Compound  Symmetry  experiment  Method  P-wave velocity [km/s]  Transverse sound velocity [km/s]  θD [K]
kagome Fe3Sn2  R-3m  -  PBEsol  4.86  2.73  362
Heusler LiPd2Ge  -  Debye temperature 244 K (from the heat capacity's T³ term, on a polycrystal)  rVV10  4.21  1.76  226
rocksalt silver bromide  -  longitudinal speed of sound 2.9 km/s, Debye temperature 150 K  optB88-vdW  3.02  1.25  143
pyrite-type platinum diantimonide  -  Debye temperature 330 K (pyrite, single crystal, 0 K, calorimetric, approximate)  PBE+D3  4.32  2.40  279
zincblende zinc sulfide  -  longitudinal speed of sound 5.51 km/s (β), transverse speed of sound 2.56 km/s (sphalerite, mean value for mineral), Debye temperature 300 K (zincblende, 300 K)  optB86b-vdW  5.36  2.83  345
skutterudite iridium triantimonide  -  longitudinal speed of sound 4675 m/s (skutterudite, 298 K, ultrasonic), transverse speed of sound 2717 m/s, or 2.717 km/s (skutterudite, 298 K, ultrasonic), Debye temperature 303 K (skutterudite)  MS2  4.64  2.68  302
CrB-type niobium monoboride  -  Debye temperature 566 K (calorimetric, traces of Nb3B2, low-temperature specific heat)  PBE+D3  8.57  5.29  776
hexagonal palladium silicide  -  Debye temperature 337 K (calorimetric, low-temperature specific heat)  BLYP  4.37  1.55  176